[r2SCAN] GaIn2P3 (P3m1): V/N = 24.0 Å³ per atom
[r2SCAN] platinum silver hydride (PtAgH) (P6_3mc, No. 186): V/N = 12.2 Å³ per atom
[r2SCAN+rVV10] LiNbN2 (Pc): V/N = 11.2 Å³ per atom
[r2SCANh] Li2S2 (I4/mcm): V/N = 20.6 Å³ per atom
[PET-OMat-S+D3(BJ) (machine-learned potential)] potassium sodium copper oxide (KNa2CuO2) (I4mm, No. 107), under 4 GPa: V/N = 14.9 Å³ per atom
[r2SCAN] La-Zn-Ga compound LaZn2Ga2 (P4/nmm, No. 129): V/N = 19.5 Å³ per atom
[r2SCAN] calcium nickel silicide (CaNiSi) (Pnma, No. 62): V/N = 16.9 Å³ per atom
[vdW-DF-cx] niobium molybdenum telluride (NbMoTe) (P4/nmm, No. 129): V/N = 20.2 Å³ per atom
[r2SCAN] Ra-Ba compound RaBa (Pm-3m, No. 221): V/N = 68.5 Å³ per atom
[r2SCAN] BaO2H2(O2) (C2/c, No. 15): V/N = 11.1 Å³ per atom
[vdW-DF] antifluorite Na2Se (Fm-3m): V/N = 27.9 Å³ per atom [measured: volume 26.31 Å³/atom (diffraction)]
[r2SCAN] yttrium nickel silicide (YNi4Si2) (P4_2/mnm, No. 136): V/N = 13.2 Å³ per atom
[HSEsol] sodium strontium arsenide (Na2SrAs2) (I4/mmm, No. 139): V/N = 24.8 Å³ per atom
[r2SCAN] MnB2O4 (I-4, No. 82): V/N = 8.7 Å³ per atom
[PBEsol] cadmium carbide (Cd2C) (Fm-3m, No. 225): V/N = 16.2 Å³ per atom
[r2SCAN] nickel zirconium telluride (Ni2ZrTe2) (I-42d, No. 122): V/N = 21.3 Å³ per atom